Calculated properties

orthorhombic TiFe2O5 in No. 36 / r2SCAN+U / rigidity modulus: 74 GPa / modulus of elasticity in tension: 195 GPa
VOCl in Pmmn, sheet, 2 layers / r2SCAN+rVV10 / maximum local spin moment: 1.862 Bohr magnetons
cubic PtLi2Sb in No. 216 / rev-vdW-DF2 / mean atomic volume: 16.3 A^3/atom
GaTi2C MAX phase, Br incorporated on the C sublattice (BrC), 1 out of 8 / vdW-DF3-opt1 / average DOS within approximately ±0.4 eV of the Fermi level: 0.459 states/eV per atom
tetragonal thorium oxyselenide (001) on a rhombohedral zirconium dichloride (0001) substrate / r2SCAN+rVV10 with HSE06 band edges / valence band offset E_v(ThOSe) − E_v(ZrCl2): -1.32 eV / conduction band offset E_c(ThOSe) − E_c(ZrCl2): -1.38 eV
two-layer NbNi2Te3 slab / r2SCAN+rVV10 / normal stiffness K_n: 55.3 GPa/nm / shear-mode force constant per unit area: 14.6 GPa/nm / interlayer gap between outermost atomic planes: 3.117 Å
orthorhombic scandium monogermanide (010) grown on rhombohedral PdCoO2(01-15) / r2SCAN+rVV10 / work of separation: 3.07 J m⁻² / minimum interfacial distance: 2.01 Å / Φ(ScGe) − Φ(PdCoO2): -1.46 eV
orthorhombic Mg2OSe in No. 59, conduction-band electrons / HSE06 + SOC / peak thermoelectric power factor per relaxation time at 300 K for a thermopower magnitude of 100 μV/K or more: 2.1 ×10¹⁰ W/(m K² s) / peak thermoelectric power factor per relaxation time at 600 K for a thermopower magnitude of 100 μV/K or more: 17 ×10¹⁰ W/(m K² s) / peak thermoelectric power factor per relaxation time at 900 K for a thermopower magnitude of 100 μV/K or more: 46 ×10¹⁰ W/(m K² s)
Mg5ZnIn8 in I-4 / DFT (r2SCAN) / distance between the nearest zinc and indium atoms: 2.82 Å / distance between the nearest magnesium and indium atoms: 2.96 Å / nearest-neighbour spacing d(In–In): 3.01 Å
AgCd2GaSe2S2 in Cm / r2SCAN+rVV10 and r2SCAN / average electronic contribution to the dielectric constant: 6.95
orthorhombic CdMgSe2 in No. 26 / r2SCAN+rVV10 / m_e*[001]: 0.17 m_e / electron effective mass along [100]: 0.18 m_e / electron effective mass along the b axis: 0.19 m_e
orthorhombic SnPbO3 in No. 62 / hybrid DFT (HSE06) / mean atomic volume: 13.4 A^3/atom [lab value: SnPbO3 (Fd-3m): volume 15.39 Å³/atom (diffraction)]
hexagonal AlNbTiC in No. 187 / DFT (r2SCAN) / rigidity modulus: 124 GPa / modulus of elasticity in tension: 298 GPa / Poisson ratio: 0.21 / ρ: 5.27 g/cm³ / bulk modulus (K): 169 GPa / elastic anisotropy index Aᵁ: 0.04 [lab value: AlNbTiC (alloy, P63/mmc): bulk modulus 183 GPa (synchrotron XRD in diamond anvil cell)]
orthorhombic BeSr2Sb2 in No. 36 / PET-OMat-S (machine-learned potential) / formation energy: -0.68 eV per atom
KTbS2 in R-3m / r2SCAN+rVV10 / one-dimensional rms displacement of K atoms at 298 K: 0.118 Å / one-dimensional rms displacement of Tb atoms at 298 K: 0.085 Å / one-dimensional rms displacement of S atoms at 298 K: 0.090 Å
tetragonal Zn3BeTe4 in No. 115, +2.4% biaxial strain in (100), no Poisson relaxation / DFT (LDA) / E_strained − E_unstrained: 11.51 meV atom⁻¹ / average in-plane stress (tensile positive): 2.940 GPa
monoclinic TlNa2KBrCl3 in No. 6, +3% biaxial strain in (001), no Poisson relaxation / DFT-PBEsol / frequency of the lowest Γ-point optical mode (negative values denote imaginary frequencies): 43.90 cm-1
tetragonal Sn2Ba3O7 in No. 139 / GW (G0W0@r2SCAN) / calculated E_gap: 3.97 eV
orthorhombic Zn5CdO6 in No. 21 / DFT (r2SCAN) / frequency of the lowest Γ-point optical mode (negative values denote imaginary frequencies): 86.33 cm-1 / orientation-averaged phonon thermal conductivity at 300 K: 16.60 W m-1 K-1 / Tr(κ_L)/3 at 300 K with zero isotopic mass variance: 17.66 W m-1 K-1
monoclinic Nb2SrO6, (0 0 1) surface plane, top layer 2 O, then Sr / DFT (r2SCAN) / E − E_VBM of occupied surface states: 0.60 eV / direction-averaged surface stress (tensile positive): -1.0 N/m
orthorhombic NaRbGeO3 in No. 33 / r2SCAN + SOC / valence-band spin splitting: 0.00 meV / CB spin splitting: 0.00 meV
tetragonal SnIn2Lu in No. 123 / DFT (r2SCAN) / density of states at the Fermi energy: 0.43 per eV per atom
monoclinic Ga4Pd2Cu2Y3 in No. 8, biaxially strained by +1.5% in the (001) plane / SevenNet-0 (machine-learned potential) / mean atomic volume: 19.0 A^3/atom
Sc2Pt4AlSi3 in P-4m2 / DFT (r2SCAN) / interband contribution to ε_2 at 3 eV: 12 / interband contribution to ε_2 at 5 eV: 7.7